Simulation summary

- trigonal NiCoFe (P3m1, no. 156): rev-vdW-DF2 magnetic moment per atom 1.53 μ_B/atom [experiment: Fe0.3333Co0.3333Ni0.3333 (alloy, Fm-3m): saturation moment per atom 1.7 μB (5 K, SQUID magnetometry)]
- cubic PdSbPo (P213, no. 198): r2SCAN+rVV10 magnetic moment per atom 0.00 μ_B/atom
- rhombohedral NiCoCrTiSb2 (R3m, no. 160), 2/2 superlattice: DFT-PBEsol magnetic moment per atom 0.50 μ_B/atom
- tetragonal SnGa4Hg3Ac2 (P-4m2, no. 115): DFT-r2SCAN magnetic moment per atom 0.00 μ_B/atom
- Ti2AlC MAX phase (P63/mmc): DFT-r2SCAN magnetic moment per atom 0.00 μ_B/atom
- tetragonal AcCs5Te8 (I-4, no. 82): r2SCAN+rVV10 magnetic moment per atom 0.00 μ_B/atom
- monoclinic Tc2MnCaO6 (Pc, no. 7): DFT-HSE06 magnetic moment per atom 0.00 μ_B/atom
- LiH2PO4 (Pna21): r2SCAN+rVV10 magnetic moment per atom 0.00 μ_B/atom
- monoclinic NbS4 (C2, no. 5): HSEsol magnetic moment per atom 0.00 μ_B/atom
- YCuS2 (P3m1): DFT-r2SCAN magnetic moment per atom 0.00 μ_B/atom
- HfTeSe (C2/m): r2SCAN+rVV10 magnetic moment per atom 0.00 μ_B/atom
- cubic ZrMg2Li (Fm-3m, no. 225): DFT-r2SCAN magnetic moment per atom 0.00 μ_B/atom